Simulation summary

Compound  Space group  Theory  Result  experimental value
orthorhombic Cd3Mg  Imm2  r2SCAN  cell volume per atom 21.2 Å3/atom  Cd3Mg (P63/mmc): volume = 21.22 Å³/atom (diffraction)
zinc-blende GaP  F-43m  HSE06@PBE  calculated energy band gap 2.24 eV  band gap = 2.24 eV (sphalerite, 298 K)